Computed values

crystal & space group & system & experimental value & theory & remark & result \\
\hline
La$_{8}$As$_{4}$PSe$_{3}$ & R-3m, No. 166 & - & - & r2SCAN+rVV10 & - & ε$_{1}$ at 633 nm 8.1; imaginary dielectric function ε$_{2}$(633 nm) 3.1 \\
CrSnMoO$_{6}$ & P4$_{2}$nm, No. 102 & - & - & r2SCAN+U & - & E_above_hull 15 meV per atom; ρ$_{calc}$ 6.03 g cm⁻³; heat of formation with spin-orbit effects included -2.078 eV/atom \\
KAg$_{5}$Cl$_{8}$ & P-1, No. 2 & - & - & r2SCAN+rVV10 & - & m$_{e}$* 2.50 m_0 \\
Sr2CaP4 & Fdd2 & - & - & r2SCAN+rVV10 & - & per-atom electron population of the occupied P(3p) states 4.2; centre of gravity of the occupied P 3p states with respect to the top of the valence band -2.43 eV \\
HgInUCl$_{6}$ & P-31c, No. 163 & - & - & r2SCAN+rVV10 & - & hole effective mass m$_{h}$* in the (001) plane 9.8 m_0; effective mass of holes in the c direction 2.4 m_0 \\
cubic Nb$_{3}$Ge(111)/tetragonal CuAl$_{2}$(110) & - & - & - & r2SCAN+rVV10 & - & work of interfacial separation 3.50 J/m^2; minimum interfacial distance 2.53 Å; work function of Nb$_{3}$Ge minus that of CuAl$_{2}$ -0.834 eV \\
strontium dialuminate (SrAl$_{4}$O$_{7}$) & Pnma, No. 62 & - & SrAl4O7 (C2/c): volume = 13.03 Å³/atom (diffraction) & r²SCAN & - & average volume per atom 13.8 Å3/atom \\
Fe2RhCu & I4/mmm & - & - & r2SCAN+SOC & - & magnetocrystalline anisotropy constant 2.60 MJ/m³; magnetocrystalline anisotropy energy 0.41 meV per magnetic atom; magnetic anisotropy field H$_{K}$ 4.1 T; magnetic hardness parameter κ 1.13; upper limit of the energy product 505 kJ/m³; spin magnetisation 1.59 T \\
Ge$_{4}$SeS$_{3}$ & Pm, No. 6 & - & - & HSE06+SOC & - & thermoelectric power of the undoped crystal at 600 K -94 μV K⁻¹; thermoelectric power of the undoped crystal at 900 K -60 μV K⁻¹ \\
Sc$_{3}$Cu$_{2}$Ge$_{4}$ & C2/m, No. 12 & - & - & r²SCAN & - & interband imaginary permittivity ε″ at 3 eV 17; interband imaginary permittivity ε″ at 5 eV 9.8 \\
CmAg5 & F-43m & - & - & r²SCAN & - & ε$_{1}$ at 633 nm -11; imaginary dielectric function ε$_{2}$(633 nm) 16 \\
WCrSi$_{4}$ & C2/m, No. 12 & - & - & r²SCAN & - & elastic stiffness constant C$_{46}$ 8.2 GPa \\
GdMnSi & P4/nmm & - & - & r²SCAN & - & optical reflectivity R at 450 nm 45 %; optical reflectivity R at 550 nm 47 %; optical reflectivity R at 633 nm 46 %; optical reflectivity R at 650 nm 46 % \\
Rb$_{2}$Co(H$_{2}$P$_{2}$O$_{7}$)$_{2}$·2H$_{2}$O & P-1, No. 2 & - & - & r2SCAN+U & - & E$_{form}$ -1.93 eV/atom \\
Mg4B6O12Se & I-43m & - & - & HSE06 & - & calculated E$_{g}$ 6.82 eV \\
BaAu$_{2}$GeSe$_{2}$S$_{2}$ & C2, No. 5 & - & - & r2SCAN+rVV10 & - & Ba-site V$_{zz}$ -7.16 ×10²¹ V/m²; Ba-site field-gradient asymmetry parameter 0.65; magnitude of C$_{Q}$(Ba) 40.8 MHz; highest pure quadrupole resonance frequency of barium 21.8 MHz; Ge-site V$_{zz}$ 1.02 ×10²¹ V/m² \\
Ba$_{2}$Ag$_{4}$InGe$_{3}$ & P-4m2, No. 115 & - & - & r²SCAN & - & electronic DOS at the Fermi energy 0.46 per eV per atom \\
ScRh$_{3}$ & I4/mmm, No. 139 & - & - & r²SCAN & - & interband imaginary permittivity ε″ at 0.5 eV 96; interband imaginary permittivity ε″ at 0.75 eV 105; interband imaginary permittivity ε″ at 1 eV 63; interband imaginary permittivity ε″ at 1.25 eV 54; interband imaginary permittivity ε″ at 1.5 eV 39; interband imaginary permittivity ε″ at 2 eV 27 \\
Ba$_{3}$CoSb$_{2}$O$_{9}$ & P-3m1, No. 164 & at 600 K & - & r2SCAN+U & - & third-order force as a percentage of the second-order force for classical thermal displacements 22; four-phonon scattering as a percentage of all scattering of heat-carrying phonons 12; percentage contribution of tunneling to thermal conductivity 23 \\
Sr$_{2}$SiTe$_{2}$Se$_{2}$ & P2$_{1}$/m, No. 11 & - & - & r2SCAN+rVV10 & - & phonon cutoff frequency 419 cm^-1; frequency of the uppermost LO branch as q → 0 419 cm^-1; centroid of the phonon DOS 140 cm^-1; Debye temperature from the first moment of the phonon density of states 269 K; largest phonon band gap 163 cm^-1; energy of zero-point lattice vibrations 26.1 meV per atom \\
delafossite CuAlO2 & R-3m & +1% uniaxial strain along [0001] & unstrained CuAlO2 (delafossite 3R, R-3m): hole mass = 0.9 m_e (single crystal, in the basal plane, 300 K, ARPES) & LDA & doubtful & reciprocal of the direction-averaged inverse hole effective mass 1.985 m_0 \\
Hf4VSSe9 & P3m1 & - & - & HSE06+D3(BJ) & - & total magnetic moment per atom 0.08 Bohr magnetons per atom \\
La6Bi2Te3Se & C2/m & - & - & r2SCAN+rVV10 & - & normalized first moment of the occupied Bi 6p projected density of states about E$_{F}$ -2.40 eV; per-atom electron population of the occupied Te(5s) states 1.6; normalized first moment of the occupied Te 5s projected density of states about E$_{F}$ -12.16 eV; per-atom electron population of the occupied Te(5p) states 4.4; normalized first moment of the occupied Te 5p projected density of states about E$_{F}$ -3.91 eV; per-atom electron population of the occupied Se(4p) states 4.5 \\
GeSi$_{2}$Se$_{6}$ & C2/c, No. 15 & - & - & HSE06 & - & calculated smallest direct band-gap energy E$_{g}$,dir 2.08 eV; calculated band gap in the presence of spin-orbit coupling 2.09 eV \\